Simulation summary

- NiAs-type NiTe (P63/mmc): DFT-PBEsol Fermi velocity averaged over the Fermi surface 5.191 10⁵ m/s, free-carrier plasma energy in the ab plane 5.598 eV, Drude plasma frequency for light polarized along c 6.637 eV, mean ρ0 × λ over crystal directions 8.294 10⁻¹⁶ Ω m², ρλ perpendicular to the c-axis 9.727 10⁻¹⁶ Ω m², (ρλ)_c 6.407 10⁻¹⁶ Ω m²
- rhombohedral NiBr2 (#166), ultrathin sheet, layer count 1: rVV10 cleavage energy Ecl 0.29 J m⁻²
- tetragonal Mg2CoF6 (#136), double counting: following, kelvin: 600: PBEsol+DMFT at 600 K share of the density of states projected onto magnetic ions at the poorer gap edge in dynamical mean-field theory (0 if there is no gap or a wide band sets it) 93 %, mean long-time local moment on cobalt in dynamical mean-field theory 2.9 μ_B
- Ga3BP4 (P-43m): DFT-PBEsol (remark: doubtful) static dielectric constant κ 12.7
- PaMnSi2 (P21/m): DFT-r2SCAN density ρ 8.67 g cm⁻³, cohesion energy 5.24 eV/atom, electronic DOS g(EF) 0.45 per eV per atom
- AlB2-type YB2, 12 GPa: DFT-PBEsol (remark: without LO-TO splitting) highest-frequency Γ mode without LO–TO splitting 697 cm⁻¹
- orthorhombic As2O (#59): DFT-r2SCAN density ρ 4.07 g cm⁻³, cohesion energy 3.28 eV/atom, electronic DOS g(EF) 0.028 per eV per atom
- TiNi2Sn (Fm-3m): DFT (LDA) density of electronic states g(E) within roughly 0.2 eV on either side of the Fermi level 0.626 states/eV per atom, Fermi velocity averaged over the Fermi surface 3.203 10⁵ m/s, VRH shear modulus G 42.87 GPa, Hill-averaged Young's modulus 119.7 GPa, single-crystal elastic constant C11 211.4 GPa, single-crystal elastic constant C12 180.8 GPa
- tetragonal YOCl (P4/nmm): DFT-r2SCAN hole self-trapping energy 0.58 eV, energy of the self-trapped hole level above the valence band maximum 1.56 eV
- NaCl-type CaS, -2% axial strain in the [001] direction: PBEsol+D3 (remark: doubtful) electron effective mass m* 0.37 m₀
- K2CuTaO4 (P4/mmm): DFT-r2SCAN ΔHf -2.23 eV/atom
- monoclinic GaPO4 (#12): DFT-PBE total magnetic moment per atom 0.00 μ_B/atom
- rhombohedral BiInSe (#166): r2SCAN+rVV10 density ρ 6.92 g cm⁻³, decomposition energy (negative if stable) 60 meV/atom, cohesion energy 3.02 eV/atom, electronic DOS g(EF) 0.03 per eV per atom
- TiIr (P4/mmm): DFT-PBEsol ΔHf -0.84 eV/atom
- tetragonal Ba3Tb2O5Cl2 (#139): DFT-HSE06 (remark: 4f levels left out) calculated Eg^dir 4.94 eV
- tetragonal Ba2PbO4 (#139), same cell size and shape as Ba2SnO4: DFT-PBE calculated direct band gap 1.768 eV
- trigonal FeGa2F9 (#164): r2SCAN+U density ρ 3.71 g cm⁻³, decomposition energy (negative if stable) 28 meV/atom
- tetragonal CdBeF4 (#88): DFT-r2SCAN total magnetic moment per atom 0.00 μ_B/atom
- α-GeSe (Pnma), sheet, 3 layers: HSE03 surface EA 3.50 eV [measured: GeSe (Pnma): surface electron affinity = 4.27 eV (ionisation energy less the band gap)]
- SnS grown in a hydrogen ambient (10^−4 bar, 700 °C, anion share 1) with Na at a doping level of 10^19.95 cm⁻³ and given a post-growth anneal at 350 °C: VASP (PBEsol) (remark: hydrogen from H2 or its compound with the anion, whichever gives it the lower chemical potential) log10 of the free hole concentration p in cm⁻³ 20.24, acceptor energy level 0.00140 eV, thermodynamic supersaturation -0.325 eV
- tetragonal ordered In0.5Al0.5N (#122): DFT-PBEsol single-crystal elastic constant C33 219.3 GPa, single-crystal elastic constant C44 123.8 GPa, isotropic Poisson ratio (VRH) 0.288, Vickers hardness HV from an empirical formula 12.47 GPa, longitudinal wave speed cL in a polycrystal 7.066 km/s, polycrystalline shear wave velocity 3.859 km/s
- zincblende AgI: DFT-r2SCAN calculated E_gap 1.80 eV [measured: band gap = 2.8 eV (zincblende)]
- PtPbBi (F-43m): r2SCAN+rVV10 mean atomic volume 25.6 Å³/atom
- Hf3AlB8 (P6/mmm): PET-OMAD-S (machine-learned potential) mean atomic volume 9.5 Å³/atom
- hexagonal Nd3AgSiS7 (#173): r2SCAN+rVV10, for one domain at 0 K magnitude of d33 along [001] 7.5 pC/N
- monoclinic CrBO3 (#15): DFT-PBE largest atom-resolved magnetic moment 2.29 μ_B, μ_0M_s 0.00 T, energy gain of the FM state over the most stable alternative spin configuration -64 meV per magnetic atom
- L12 ScAl3: PET-OMAD-S (machine-learned potential) mean atomic volume 16.9 Å³/atom
- monoclinic VPO4·2H2O (#14): r2SCAN+U+rVV10 density ρ 2.71 g cm⁻³, decomposition energy (negative if stable) 7 meV/atom
- cubic Tl3TaSe4 (#217): DFT-r2SCAN calculated E_gap 2.58 eV
- monoclinic Lu2MgZrO6 (#14): DFT-HSE06 calculated E_gap 6.46 eV
- hexagonal ReMnB4 (#187): DFT (LDA) absorption length at 30.4 nm (TDDFT) 37.6 nm, absorption length at 58.4 nm (TDDFT) 5.8 nm, reflectivity at 30.4 nm (TDDFT) 0.88 %, reflectivity at 58.4 nm (TDDFT) 41.8 %
- Li2SrTaNbO7 (I4mm): DFT-PBEsol mean atomic volume 11.7 Å³/atom